DFT results

According to PET-OMAD-S (machine-learned potential), ZnBe3Se4 (space group P-43m) has a K0 of 72 GPa. At the WC level, cubic potassium antimonide (space group Fm-3m) (remark: doubtful) shows a directionally averaged hole effective mass (harmonic mean) of 0.442 m₀. According to PBEsol, AlInN2 (space group R3m) (-0.5% (0001) biaxial strain) has a calculated Eg (direct) of 0.792 eV. As measured, Al0.5In0.5N (alloy, wurtzite, P63mc) has an optical gap of 2.56 eV (film, sputtered on sapphire, degenerate n-type 10^20-10^21 cm-3, Burstein-Moss shifted). At the PBE level, fluorite-type Ga2Au shows an electronic density of states near the Fermi level (within about 0.4 eV) of 0.330 states/eV per atom. According to PBE, MnSrGe3 (space group P6_3/mmc) has a theoretical density of 6.10 g/cm3, a ΔE vs. competing phases of 54 meV atom⁻¹, a cohesive energy (E_coh) of 3.63 eV per atom and a N(EF) of 0.35 per eV per atom. According to HSE06, the (010) surface of TiO2 (space group Pnma) (9.4 Å film) has a surface ionization potential (IP) of 8.4 eV. When TiO2 (anatase, I41/amd) is measured, the surface ionisation energy is 7.3 eV (valence band maximum relative to vacuum). According to r²SCAN, NaSn2As2 (space group R-3m) (+1.5% biaxial strain in the (0001) plane) has a unit-cell edge length a of 4.088 angstrom, a length of lattice vector c of 27.40 angstrom, a theoretical density of 5.154 g/cm3, a mean distance to the closest neighbouring atom of 2.788 angstrom, a shortest bond length from Sn to its first coordination sphere of 2.711 angstrom and a longest Sn bond length in the first coordination shell of 2.711 angstrom. In the lab, unstrained NaSn2As2 (rhombohedral layered Zintl phase, R-3m) shows a = 4, c = 27.562 Å (hexagonal setting, powder XRD). According to G0W0 from r²SCAN (with r²SCAN's spin-orbit coupling added), CsLu2O4H (space group I4mm) has a calculated minimum direct band gap (G0W0+SOC) of 4.80 eV and a calculated difference between the direct and fundamental band gaps (G0W0+SOC) of 0.00 eV.